compound; symmetry; system; theory; remark; result; experiment
RbPbScBr6; P-31c; -; r²SCAN+rVV10; -; "electron density of states mass 29 m_e; effective density of conduction states at 300 K 3.8e+21 per cm³; distance to the next conduction band 0.00 eV; hole mass 8.9 m_e; hole density of states mass 15 m_e; effective density of valence states at 300 K 1.4e+21 per cm³"; -
CrSiS3; R-3, rhombohedral; -; r²SCAN+rVV10; -; "exfoliation energy 19.4 meV/Å²; exfoliation energy without the dispersion term 3.97 meV/Å²"; -
AlMnVC; P-3m1, trigonal; -; r2SCAN; -; "mean Bader basin volume (V) 10.1 Å³; mean Bader basin volume (Mn) 11.2 Å³; mean Bader basin volume (Al) 15.2 Å³; mean Bader basin volume (C) 9.8 Å³"; -
ordered Mg0.75Cd0.25Te; P-43m, cubic; Cd_Te; HSE06; further charges may be stable; "zero phonon line (hole capture at charge +1) 1.59 eV; relaxation energy (hole capture at charge +1) 0.74 eV; emission peak if radiative (hole capture at charge +1) 0.85 eV; emission width at 300 K (hole capture at charge +1) 0.47 eV"; -
InCdCe; P-3m1, trigonal; -; r2SCAN; -; "largest atomic moment 1.11 μB; magnetisation 0.00 T; size of the spin polarisation at Fermi level 0.00 %; lead of parallel spins over the best other order -9 meV per magnetic atom"; -
AuP; Imma; -; r2SCAN; -; "rms displacement along one axis (P, 0 K) 4.5 pm; rms displacement along one axis (P, 300 K) 9.8 pm; rms displacement along one axis (Au, 0 K) 3.9 pm; rms displacement along one axis (Au, 300 K) 12.4 pm"; -
SrHfO3/KNbO3 interface on CaHfO3(001); -; -; a dielectric-dependent hybrid+SOC; this method failed a lab check: barrier for electrons; electron barrier from the first layer into the second -3.059 eV; -
NbRu2CoAl2; Pmma; -; AM05; -; volume 14 Å³/atom; -
ordered SnS0.2Te0.8; R-3m, rhombohedral; at a pressure of 8 GPa; PET-OMat-S (machine-learned potential); -; volume 27 Å³/atom; -
CsCl-type InTe; -; -; SCAN; -; "density of states within about 0.2 eV of the Fermi level 0.626 states/eV per atom; mean Fermi velocity 7.426 10⁵ m/s"; -
ScZrNiCu; F-43m; -; r2SCAN; -; "unscreened plasma energy of free electrons 3.77 eV; lowest plasmon 13.81 eV; sunlight absorbed by an opaque piece 43 %; daylight through a 10 nm film 35 %; mean interband ε2 from 800 to 2500 nm 30"; -
AlPtNiLa; R3m, rhombohedral; -; r2SCAN; -; "interband ε2 (0.5 eV) 70; interband ε2 (0.75 eV) 27; interband ε2 (1 eV) 22; interband ε2 (1.25 eV) 24; interband ε2 (1.5 eV) 24; interband ε2 (2 eV) 18"; -
WSrBa2O6; C2/m, monoclinic; W_Sr; r²SCAN with HSE06 band edges; further charges may be stable; "transition level above valence band (+5/+4) 0.86 eV; transition level below conduction band (+5/+4) 3.44 eV"; -
HfTe5; Cmcm, orthorhombic; holes; HSE06+SOC; -; "Seebeck coefficient at 900 K (doping 1e+18 per cm³) -63 μV/K; Seebeck coefficient at 900 K (doping 1e+19 per cm³) -37 μV/K; Seebeck coefficient at 900 K (doping 1e+20 per cm³) 113 μV/K"; -
MnCrCaP2; I-4m2, tetragonal; -; PET-OMat-S (machine-learned potential); -; volume 16 Å³/atom; -
amorphous TaCu (atomic ratio Ta:Cu = 62:38); -; -; r2SCAN; "a learned potential made the glass; some cells are partly ordered; this method failed its lab check"; "total thermal conductivity at 300 K 5.29 W/(m K); electronic thermal conductivity at 300 K 4.75 W/(m K); vibrational thermal conductivity at 300 K 0.53 W/(m K)"; -
SrGa12O19; P63mc; -; r2SCAN; -; "electron density of states mass 0.28 m_e; effective density of conduction states at 300 K 3.8e+18 per cm³; distance to the next conduction band 0.29 eV; hole mass 2.9 m_e; hole density of states mass 3.2 m_e; effective density of valence states at 300 K 1.4e+20 per cm³"; -
WSTe; -; sheet, two monolayers in the same orientation, sulfur above tungsten; HSE06@PBE; -; calculated band gap 0.6 eV; -
Sc5YAs6; C2/m, monoclinic; -; r2SCAN; -; "absorption of a small sphere in water (400 to 700 nm) 12 μm²/μm³; absorption of a small sphere in water (700 to 1350 nm) 3.7 μm²/μm³"; -
SnSrO3; R-3, rhombohedral; -; r²SCAN+rVV10; -; volume 15 Å³/atom; SnSrO3 (Pnma): volume 13.07 Å³/atom (diffraction)
AlIn5La6; Immm, orthorhombic; -; r2SCAN; -; "unscreened plasma energy of free electrons 2.90 eV; least unscreened plasma energy over polarisations 2.80 eV; lowest plasmon 11.59 eV; plasmonic quality −ε1/ε2 at 633 nm 0.09; sunlight absorbed by an opaque piece 38 %; daylight through a 10 nm film 20 %"; -
film of rhombohedral Ge4As2Te7(0001) on apatite Ca5P3O12F(11-20); -; -; r²SCAN+rVV10 with HSE06 band edges; -; "valence offset (film less substrate) 3.04 eV; conduction offset (film less substrate) -4.34 eV"; -
CoLaGe; I4_1md, tetragonal; -; PBEsol; -; bulk modulus 101 GPa; -
Co3Mo3Nb; P-6m2, hexagonal; under uniaxial strain of -0.75% in the [11-20] direction; HSE06; -; density of states within about 0.2 eV of the Fermi level 0.599 states/eV per atom; -